Simulation summary

HSE06 run on SrNiAuP (P4/nmm) finished: calculated VBM–CBM gap = 0.00 eV
HSE06 run on Au₅Pd₂V (Pbam, No. 55) finished: calculated VBM–CBM gap = 0.00 eV
HISS run on TaCoNiAl (F-43m), (110) surface, 8.3 Å film finished: calculated VBM–CBM gap = 0.00 eV
HSE06 run on NaGaPH (P3m1) finished: calculated VBM–CBM gap = 2.63 eV
r2SCAN run on PbZnB₂O₆ (P2₁/c, No. 14) finished: calculated VBM–CBM gap = 1.32 eV
PBEsol run on RhPdNi2Ga2 (P4mm) finished: calculated VBM–CBM gap = 0.00 eV
HSE06 run on Bi₂BaO₆ (P3̄1m, No. 162) finished: calculated VBM–CBM gap = 2.85 eV; vs observed: band gap = 2.6 eV (powder, 295 K, diffuse reflectance)
HSE06 run on Cu₃PTe₂S₂ (Pmn2₁, No. 31) finished: calculated VBM–CBM gap = 0.48 eV
HSE06 run on Mg₆SeS₅ (C2/m, No. 12) finished: calculated VBM–CBM gap = 3.56 eV
HSE06 run on Tl2BaSe2 (R-3m) finished: calculated VBM–CBM gap = 2.04 eV
HSE06 run on Ti₂SrBaO₆ (P4/mmm, No. 123) finished: calculated VBM–CBM gap = 3.27 eV; vs observed: Ba0.5Sr0.5TiO3 (alloy, Pm-3m): optical gap = 3.2 eV (film, spin-coated at 8000 rpm on Si, annealed at 850 C, Tauc plot from reflectance)
HSE06 run on ZrHf₂N₂ (R3̄m, No. 166) finished: calculated VBM–CBM gap = 0.00 eV
r2SCAN run on Mg₂K₂TeO₆ (C2/m, No. 12) finished: calculated VBM–CBM gap = 3.86 eV
WC run on Hf₆N₂O (P3̄1m, No. 162), keeping the Ti₆N₂O lattice finished: calculated VBM–CBM gap = 0.00 eV
HSE06 run on CsPtHF₆ (C2, No. 5) finished: calculated VBM–CBM gap = 4.50 eV
HSE06 run on SnO (I4/m, No. 87), (100) plane strained biaxially by -1.2% finished: calculated VBM–CBM gap = 1.40 eV; vs observed: unstrained SnO (P4/nmm): band gap = 0.7 eV